Calculated properties

## BaMnO3 in P63mc, on the r2SCAN+U structure
B3LYP results
calculated min. direct gap: 4.18 eV

## glassy B₈₀N₁₅H₅ (mass density 2.485 g cm⁻³)
r2SCAN+rVV10 results
remark: a learned potential made the glass
Young's modulus E: 344.584 GPa
mean coordination number ⟨r⟩: 5.094
average bond length d$_{avg}$: 1.724 Å
energy of formation ΔE$_{f}$: -0.064 eV per atom
P: 1.869 GPa

## Ti$_{4}$NbCu$_{3}$ in P4/mmm
PBEsol results
frequency of the lowest Γ-point optical mode (negative values denote imaginary frequencies): 79.80 1/cm

## Lu$_{4}$Hf$_{3}$O$_{12}$ in P$\bar{1}$
r²SCAN results
B$_{0}$: 185 GPa

## Ba$_{4}$ZnBi$_{8}$ in Pmm2
r2SCAN+rVV10 results
resistivity × MFP, worst axis: 283 ×10⁻¹⁶ Ω m²

## ScAl2Si2 in P-3m1, (10-11) surface, 9.3 Å film
r²SCAN results
workfunction: 3.7 eV

## YAgAl$_{2}$ in R$\bar{3}$m
r²SCAN results
lightness (L*): 78
redness (a*): -1
yellowness (b*): -3
chroma in the CIE L*a*b* colour space: 3

## MnZn$_{2}$ in I4/mmm
r²SCAN results
Mn atomic magnetic moment μ(Mn): 3.84 μ_B
Zn atomic magnetic moment μ(Zn): -0.05 μ_B

## (001)-oriented K$_{2}$Co(HPO$_{3}$)$_{2}$·2H$_{2}$O surface in C2/m, top layer H, then O, from the bulk band edges
HSE06 results
surface ionization energy: 6.0 eV

## BaPtTe in P-6m2
PBEsol results
frequency of the lowest Γ-point optical mode (negative values denote imaginary frequencies): 43.95 1/cm

## Mg2HgCdS4 in I-42m
r²SCAN results
mean longitudinal optical phonon energy: 32 meV

## CaSeO$_{4}$ in P2$_{1}$/c
HSE06 results
calculated band gap: 6.0 eV

## Gd$_{2}$WO$_{6}$ in C2/c
r²SCAN results
B$_{0}$: 125 GPa

## La3Ag2Zn7 in R-3m
r²SCAN results
interband ε$_{2}$ at 0.5 eV: 125
interband ε$_{2}$ at 0.75 eV: 84
interband ε$_{2}$ at 1 eV: 55
interband ε$_{2}$ at 1.25 eV: 36
interband ε$_{2}$ at 1.5 eV: 22
interband ε$_{2}$ at 2 eV: 19

## (001)-oriented body-centered cubic V surface, 5.9-Å-thick slab
LDA results
density of states N(E) averaged over approximately E$_{F}$ ± 0.2 eV: 1.799 states/eV per atom
spin polarisation near the Fermi level: 33.22 %
largest local spin magnetic moment μ$_{spin}$: 0.519 μ_B

## C$_{11}$H$_{8}$Br$_{3}$HgN$_{3}$O in C2/m
r2SCAN+rVV10 shifted to the HSE06 gap results
real part of the refractive index for E ∥ b at 589 nm: 1.69
index of refraction at 589 nm along a principal axis tilted 7° from a: 2.10
n(589 nm) nearly ⊥ ab: 2.17

## In in P6$_{3}$/mmc
r²SCAN results
shear modulus μ: 3.8 GPa
elastic modulus: 11.2 GPa
Poisson's ratio: 0.46
calculated density: 7.25 g/cm^3
K: 41.7 GPa
A$_{U}$: 0.90
measured: In (A6, I4/mmm): shear modulus 3.68 GPa, density 7.31 g/cm³ (298 K); In (I4/mmm): Poisson's ratio 0.45 (polycrystal, ultrasonic pulse-echo), bulk modulus 42 GPa; In (face-centred tetragonal, I4/mmm): Young's modulus 11 GPa

## chalcopyrite AgGaSe2 in I-42d, Ag vacancy
r2SCAN with HSE06 band edges results
ε(0/-1) − E$_{v}$: 0.05 eV
E$_{c}$ − ε(0/-1): 1.35 eV

## CuIn$_{2}$AsTe$_{2}$ in I$\bar{4}$m2
HSE06 with spin–orbit coupling results
undoped thermopower at 300 K with ∇T along a: -559 μV/K
undoped thermopower at 600 K with ∇T along a: -283 μV/K
undoped thermopower at 900 K with ∇T along a: -190 μV/K
intrinsic c-axis thermopower at 600 K: -281 μV/K
intrinsic c-axis thermopower at 900 K: -193 μV/K

## NbPtCuZn in F$\bar{4}$3m
r²SCAN results
B$_{0}$: 194 GPa

## CaTiIr2Ga in I-4m2
r²SCAN results
DOS at the Fermi level (SOC included): 0.54 per eV per atom

## CuRuO(AsO$_{4}$) in P$\bar{1}$
r²SCAN results
elastic stiffness constant C$_{11}$: 228 GPa
elastic stiffness constant C$_{12}$: 120 GPa
elastic stiffness constant C$_{13}$: 94.7 GPa
elastic stiffness constant C$_{22}$: 216 GPa
elastic stiffness constant C$_{23}$: 105 GPa
elastic stiffness constant C$_{33}$: 222 GPa

## Mg$_{5}$SnO$_{4}$(BO$_{3}$)$_{2}$ in P2/m
r²SCAN results
calculated density: 3.93 g/cm^3
E$_{compound}$ − E$_{competing}$ phases: 46 meV/atom
cohesive energy E$_{c}$: 5.63 eV per atom

## Sc2AuZn in P4/mmm
r2SCAN+rVV10 results
calculated density: 7.84 g/cm^3
E$_{compound}$ − E$_{competing}$ phases: -9 meV/atom
cohesive energy E$_{c}$: 4.13 eV per atom
density of states at the Fermi level: 0.37 per eV per atom

## Zr5Cd2PbB8 in P3m1
r²SCAN results
calculated band gap: 0.0 eV

## Li$_{2}$CaI$_{4}$ in C2/m
PBEsol results
frequency of the lowest Γ-point optical mode (negative values denote imaginary frequencies): 32.55 1/cm
average electronic part of the relative permittivity: 3.607
static refractive index n(0) averaged over directions: 1.899

## Zr6N in P-31m
r²SCAN results
ħω_p: 2.5 eV
rms Fermi velocity: 0.24 ×10⁶ m/s
Allen–Dynes logarithmically averaged phonon energy: 17 meV
ħω̄_2: 21 meV
λ⟨ω²⟩: 250 meV²
phonon energy at 50% of the integrated e-ph coupling strength λ: 17 meV

## Sr$_{3}$AlP$_{3}$ in Pnma, absolute temperature 600 K
r2SCAN+rVV10 results
upper cut-off frequency enclosing 50% of the integrated spectral thermal conductivity κ(ω) for 100 nm grains: 58 1/cm
upper cut-off frequency enclosing 90% of the integrated spectral thermal conductivity κ(ω) for 100 nm grains: 184 1/cm

## (11$\bar{2}$0)-oriented CoCuAl$_{5}$ surface in R3m, 5.6-Å-thick slab
r²SCAN results
density of states N(E) averaged over approximately E$_{F}$ ± 0.2 eV: 0.404 states/eV per atom
spin polarisation near the Fermi level: 3.90 %
largest local spin magnetic moment μ$_{spin}$: 1.728 μ_B

## Sr3MoO6 in C2/m
r²SCAN results
mean atomic volume: 15 Å³/atom

## Y2MnO4(AsO4) in I-4m2, (310) surface, ending in O over O, O, YAs and O, from the bulk band edges
r2SCAN+U results
surface EA: 5.4 eV

## Cs$_{2}$HgO$_{2}$ (001) on BaAu$_{2}$O$_{4}$ (112)
r2SCAN+rVV10 results
ideal work of separation: 0.690 J m⁻²
minimum atom–atom distance between film and substrate: 1.96 Å
interfacial dipole: -3.10 eV